tetragonal Rh2SnY3 in P4/mmm, No. 123 by HSE -> calculated band gap 0.00 eV
AlN0.933As0.067 in P63mc, random alloy by HSE -> calculated band gap 3.04 eV
orthorhombic ClH2LaO2 in Pnma, No. 62 by HSE -> calculated band gap 6.33 eV
cubic Al4N3P in P-43m, No. 215, under biaxial strain of +2.25% in the (001) plane by N12-SX -> calculated band gap 0.43 eV
tetragonal CdTi2 in I4/mmm, No. 139 by GGA-PBEsol -> calculated band gap 0.00 eV
monoclinic Hf2S5Se in Pm, No. 6 by DD-r²SCANH with spin-orbit coupling -> calculated band gap 1.92 eV
monoclinic As4HfNi3PdTiZr in Pm, No. 6 by HSE -> calculated band gap 0.00 eV
rhombohedral Cd2O6SbY in R3, No. 146 by HSE -> calculated band gap 3.50 eV
monoclinic calcium magnesium silicide (CaMgSi) in P21/m, No. 11 by HSE -> calculated band gap 0.46 eV [lab value: CaMgSi (Pnma): band gap = 0.26 eV (photoemission)]
hexagonal Cu6SiZn in P-6m2, No. 187 by r²SCAN -> calculated band gap 0.00 eV
cubic BRh6Sc2 in Fm-3m, No. 225 by r²SCAN -> calculated band gap 0.00 eV
C12H17NS2 in P21 by HSE -> calculated band gap 3.92 eV
La3CuO6 in P2/m by HSE -> calculated band gap 2.34 eV
defect chalcopyrite zinc aluminum telluride by r²SCANh -> calculated band gap 2.67 eV
Na2UMoO6 in P21/c by HSE -> calculated band gap 0.71 eV
C2H12Ga2N2 in P21/c, at 4 GPa by DSH -> calculated band gap 7.13 eV